[r2SCAN's bands with HSE06's correction to the gap (with spin-orbit coupling)] MgAgAs-type PtTiGe, temperature: 900, carriers: holes, doping: 19: computed band gap with spin-orbit coupling = 1.50 eV
[DFT (r2SCAN)] Ni4CBi2 (space group I4/mmm, No. 139): computed band gap with spin-orbit coupling = 0.00 eV
[DFT (r2SCAN)] ordered BaMg0.5Zn1.5Pt2 (space group P-4m2, No. 115): computed band gap with spin-orbit coupling = 0.00 eV
[DFT (r2SCAN)] Pt3In4 (space group R-3m): computed band gap with spin-orbit coupling = 0.00 eV
[hybrid DFT (HSE06)] SrGa2Sb2 (space group R-3m): computed band gap with spin-orbit coupling = 0.00 eV
[r2SCAN's bands with HSE06's correction to the gap (with spin-orbit coupling)] BiSr4NTe (space group I4mm, No. 107), temperature: 600, carriers: holes, doping: 19: computed band gap with spin-orbit coupling = 1.13 eV
[r2SCAN+rVV10] hafnium tantalum telluride Hf2TaTe6 (space group C2/m, No. 12): computed band gap with spin-orbit coupling = 0.00 eV
[r2SCANh] Mg15HgGe8Si8N32 (space group P1): computed band gap with spin-orbit coupling = 3.52 eV, density = 4.24 g/cm³, energy above competing phases = 84 meV/atom
[DFT (r2SCAN)] YCmO4 (space group R-3m, No. 166): computed band gap with spin-orbit coupling = 0.00 eV
[DFT (r2SCAN)] Pd-Al-Bi compound Pd2AlBi (space group P4/mmm, No. 123): computed band gap with spin-orbit coupling = 0.00 eV
[hybrid DFT (HSE06)] Mg0.35Zn0.65WO4 (space group P2/c), random alloy: computed band gap with spin-orbit coupling = 4.54 eV, computed least direct gap = 4.59 eV, computed gap bowing = 0.16 eV
[r2SCAN+rVV10] potassium uranium plutonium sulfide K3U2PuS6 (space group C2/m, No. 12): computed band gap with spin-orbit coupling = 0.00 eV
[hybrid DFT (HSE06)] Pb0.636Mg0.364S (space group Fm-3m, No. 225), randomly substituted solid solution: computed band gap with spin-orbit coupling = 1.43 eV
[DFT (r2SCAN)] calcium palladium platinum boride CaPd2PtB (space group P4mm, No. 99): computed band gap with spin-orbit coupling = 0.00 eV
[DFT (r2SCAN)] PtAlSi (space group F-43m): computed band gap with spin-orbit coupling = 0.00 eV
[DFT (r2SCAN)] SrHfZn4 (space group P6/mmm): computed band gap with spin-orbit coupling = 0.00 eV
[hybrid DFT (HSE06)] Pd8P2Te (space group C2/m, No. 12): computed band gap with spin-orbit coupling = 0.00 eV
[hybrid DFT (HSE06)] Lu0.125Sc0.875VO4 (space group I4_1/amd, No. 141), randomly substituted solid solution: computed band gap with spin-orbit coupling = 4.19 eV, computed gap bowing = 0.09 eV
[hybrid DFT (HSE06)] SnSSe (Se fraction 0.25) (space group Pnma, No. 62), randomly substituted solid solution: computed band gap with spin-orbit coupling = 1.14 eV, computed least direct gap = 1.45 eV, computed gap bowing = -0.08 eV; vs measured: SnS0.75Se0.25 (alloy, orthorhombic, Pnma): smallest direct gap 1.2 eV (film, UV-Vis transmission)
[DFT (r2SCAN)] Y-Pt-In compound Y2Pt2In (space group P4/mbm, No. 127): computed band gap with spin-orbit coupling = 0.00 eV
[DFT (r2SCAN)] Sr-Au-Al compound Sr3Au2Al7 (space group R-3m, No. 166): computed band gap with spin-orbit coupling = 0.00 eV
[r2SCAN+rVV10] In2GaBi (space group P21/m): computed band gap with spin-orbit coupling = 0.00 eV
[DFT (r2SCAN)] Hf-Ir compound HfIr2 (space group I4_1/amd, No. 141): computed band gap with spin-orbit coupling = 0.00 eV
[DFT (r2SCAN)] platinum niobium sulfide PtNb4S8 (space group P6_3/mmc, No. 194): computed band gap with spin-orbit coupling = 0.00 eV
[hybrid DFT (HSE06)] Ag-Au-Bi compound AgAu6Bi (space group P4/mmm, No. 123): computed band gap with spin-orbit coupling = 0.00 eV
[DFT (r2SCAN)] Ca-Au-Sn compound Ca4AuSn3 (space group Pmm2, No. 25): computed band gap with spin-orbit coupling = 0.00 eV
[DFT (r2SCAN)] lithium cerium plutonium sulfide Li3Ce3PuS8 (space group R-3m, No. 166): computed band gap with spin-orbit coupling = 0.00 eV
[DFT (r2SCAN)] Y-Rh-Sn compound Y3Rh2Sn3 (space group P-62m, No. 189): computed band gap with spin-orbit coupling = 0.00 eV
[DFT (r2SCAN)] La-Au-In compound La6AuIn2 (space group P-62m, No. 189): computed band gap with spin-orbit coupling = 0.00 eV
[r2SCAN+rVV10] Y8Ge3Te4Se (space group R-3m): computed band gap with spin-orbit coupling = 0.00 eV
[DFT (r2SCAN)] chromium hafnium nitride CrHfN2 (space group I4_1/amd, No. 141): computed band gap with spin-orbit coupling = 0.00 eV
[DFT (r2SCAN)] lithium gold cadmium germanide Li4Au2CdGe (space group P-4m2, No. 115): computed band gap with spin-orbit coupling = 0.00 eV